Simulation summary

r²SCAN gives Ga at infinite dilution in Mg₂NiRh₅B₂ (P4/mbm) (remark: it replaces Ni; with a chemical potential of -0.33 eV for the replaced atom) a solution energy relative to the elemental solute of -2.63 eV.
r²SCAN+U predicts that NbV₃O₈ (Amm2) has a net spin moment of 0.3 μB per atom.
r²SCAN+rVV10 gives ordered Ba₁.₅Sr₁.₅BiN (P6₃/mmc) (300 K) a percentage ratio of third-order to harmonic forces under classical thermal sampling of 16, a 4ph percentage of the scattering rate of heat-carrying modes of 18 and a coherence contribution to lattice thermal conductivity in percent of 24.
r²SCAN gives Ga₃SnCN₃ (Pm) (remark: without LO-TO splitting) a highest optical phonon frequency at Γ of 745 1/cm.
r²SCAN with spin–orbit coupling predicts that KAsO₃ (P1̄) has a r2SCAN band gap with spin-orbit coupling of 4.17 eV.
r²SCAN predicts that smirnite (Bi₂O₂(TeO₃)) has a net spin moment of 0.0 μB per atom.
HSE06 gives CsTl₂IrBr₈ (P2/m) a largest unsigned sphere-projected magnetic moment among iridium sites of 0.45 μ_B.
CCSD(T) embedded in RPA+ gives migration of the chlorine interstitial in BeO (wurtzite, -1 charge state) (remark: this method missed its lab check) a migration energy barrier for 3D percolation of 2.07 eV.
r²SCAN gives Nd₂Zn₁₅Ge₂ (R3̄m) (remark: metallic, and in good metals electrons carry most of the heat) a ratio of bulk modulus to shear modulus of 1.80, a speed of longitudinal sound waves of 4.49 km s⁻¹, a transverse sound velocity of 2.53 km s⁻¹, an average elastic wave velocity v_m of 2.82 km s⁻¹, a Debye temperature T_D of 331 K and a minimal lattice thermal conductivity (k_min) of 0.83 W/m·K.
r²SCAN gives Ti₃IrPdIn₃ (P6̄) a volumetric mass density of 9.11 g/cm³.
PET-OMat-S (machine-learned potential) predicts that CaMgAg (I4mm) has a frequency of the lowest Γ-point optical mode (negative values denote imaginary frequencies) of 114.8 1/cm.
HSE06 predicts that Li₈Be₅(BO₃)₆ (P1̄) has a calculated VBM–CBM gap of 7.7 eV.
r²SCAN predicts that a (100)-oriented surface of La₂AgSn₂ (P4/mbm) (film 7.6 angstroms in thickness) has an electronic density of states near the Fermi level (within about 0.2 eV) of 0.693 states/eV per atom.
r²SCAN with spin–orbit coupling predicts that Ba₂InAsS₅ (Cmc2₁) has a Seebeck coefficient at zero doping and 900 K with 1/τ(E) ∝ DOS(E) of -380 μV/K.
HSE06 predicts that K₄N₂Br₃ (C2/c) has a calculated minimum direct band gap of 2.00 eV.
r²SCAN predicts that ZrNiGe₂ (P4/nmm) has a net spin moment of 0.2 μB per atom.
r²SCAN predicts that Cu₇Ag (C2/m) has a reflectance (λ = 450 nm) of 57 %, a reflectance (λ = 550 nm) of 66 %, a reflectance (λ = 633 nm) of 72 % and a reflectance (λ = 650 nm) of 75 %.
r²SCAN gives Fe₂GaSi (P4/mmm) a Fe 3d orbital occupancy per atom of 7.2, a mean energy of the filled iron 3d states measured from the Fermi level of -1.54 eV, a Ga 4s orbital occupancy per atom of 1.0, a mean energy of the filled gallium 4s states measured from the Fermi level of -7.91 eV, a Ga 4p orbital occupancy per atom of 2.3 and a mean energy of the filled gallium 4p states measured from the Fermi level of -4.64 eV.
GGA-PBEsol gives PdSn4 (Ccce) a mean atomic volume of 24 Å3/atom. In experiments on it, the volume is 23.55 Å³/atom (diffraction).
r²SCAN+SOC gives tantalum replacing vanadium (site 3 of 3) in V₁₀Si₆C (P3̄1m) (substituted fraction x = 1/20) an electronic density of states near the Fermi level (within about 0.4 eV) of 0.643 states/eV per atom.
r²SCAN+rVV10 gives Immm Li₂PdO₂(001) on Fm3̄m BaO(100) a work of separation (WoS) of 1.26 J m⁻², a shortest distance across the interface of 1.91 Å and an interface dipole Δ of 1.00 eV.
r²SCAN+U predicts that CaNi(SO4)2 (C2/m) has a splitting between the top valence band and the next same-spin band of 0.06 eV.
r²SCAN gives K₄PoO₄ (P1̄) an average K Bader charge of 0.82 e, an average Po Bader charge of 2.00 e and an average O Bader charge of -1.32 e.
r²SCAN+rVV10 gives a (116)-oriented surface of CdSiSb₂ (I4̄2d) an E_surf of 0.7 J m⁻².